Simulation summary

formula & symmetry & case & experimental value & method & remark & E_form [eV per atom] \\
\hline
Zr3IrGa5 & P-62m, no. 189 & - & - & DFT-HSE06 & - & -0.8 \\
LaFeGe & P4/nmm, no. 129 & - & - & DFT (LDA) & doubtful: it includes the strain energy of another functional's geometry & -0.6 \\
Cs5GeSbAs2 & Pnma, no. 62 & - & - & DFT-HSE06 & - & -0.5 \\
MgCu2SiTe3Se & Cm & - & - & SCAN & doubtful: it includes the strain energy of another functional's geometry & -0.4 \\
VFe3 & Fm-3m, no. 225 & - & - & DFT-r2SCAN & - & -0.1 \\
LaPdAu2 & R3m, no. 160 & - & - & DFT-r2SCAN & - & -0.7 \\
RbNaNpO4 & I4mm & - & - & DFT-r2SCAN & - & -2.6 \\
ScGa8V7O24 & P-3m1, no. 164 & - & - & r2SCAN+U & - & -2.4 \\
Y5ScAs6 & C2/m, no. 12 & - & - & DFT-r2SCAN & - & -1.8 \\
NaPSe4 & Ama2, no. 40 & - & - & r2SCAN+rVV10 & - & -0.3 \\
MgV2O3 & I4/mmm, no. 139 & - & - & r2SCAN+U & - & -2.4 \\
CrNi2Pd & P4/mmm, no. 123 & - & - & DFT-r2SCAN & - & 0.0 \\
C22H16N2 & P-1 & - & - & r2SCAN+rVV10 & - & 0.1 \\
Ir3Zn22 & C2/m, no. 12 & - & - & DFT-r2SCAN & - & -0.2 \\
NaTlSSe & I2_12_12_1, no. 24 & - & - & BLYP & doubtful: it relaxed to a cell whose proportions differ from the given one's by over 8% & -0.7 \\
CuCdZn5Se7 & R3m, no. 160 & - & - & DFT (LDA) & doubtful: it includes the strain energy of another functional's geometry & -0.5 \\
MoF3 & C2/m, no. 12 & - & - & r2SCAN+rVV10 & - & -2.5 \\
Ni3TeO6 & R3 & - & formation enthalpy = -1265 kJ/mol (powder, 298 K, transpiration vapour pressure) & PBE+U & - & -1.3 \\
FrCuS & Cmcm & - & - & r2SCAN+rVV10 & - & -0.8 \\
Rb4La3PuO8 & R-3m, no. 166 & - & - & DFT-r2SCAN & - & -2.8 \\
Y2FeRh2Ir2B4 & Fmmm, no. 69 & - & - & DFT-r2SCAN & - & -0.7 \\
Mn2TiGe & Fm-3m, no. 225 & - & - & r2SCAN+rVV10 & - & -0.3 \\
NbGe & P2_13, no. 198 & - & - & DFT-r2SCAN & - & -0.4 \\
Cr8N & P4_2/mnm, no. 136 & - & - & DFT-r2SCAN & - & 0.2 \\
YHf2Rh3 & P4/mmm, no. 123 & - & - & PET-OMAD-S (machine-learned potential) & - & -0.9 \\
HfCoGa5 & P4/mmm, no. 123 & - & - & DFT-r2SCAN & - & -0.3 \\
BaMg2Ti2O7 & Imm2, no. 44 & - & - & DFT-r2SCAN & - & -3.2 \\
BaCu2P2 & I4/mmm, no. 139 & - & - & DFT-r2SCAN & - & -0.6 \\
Bi3SbSe2Te4 & R3m, no. 160 & - & - & N12 & doubtful: it includes the strain energy of another functional's geometry & -0.2 \\
ScBiS & P4/nmm, no. 129 & - & - & LAK & doubtful: it includes the strain energy of another functional's geometry & -0.9 \\
fluorite UO2 & - & structure from r2SCAN with a Hubbard U correction & formation enthalpy = -1130 kJ/mol (293 K) & RPA & from α-U and O₂ molecules & -3.3 \\
GdCd4O(BO3)3 & Cm, no. 8 & - & - & DFT-r2SCAN & - & -2.2 \\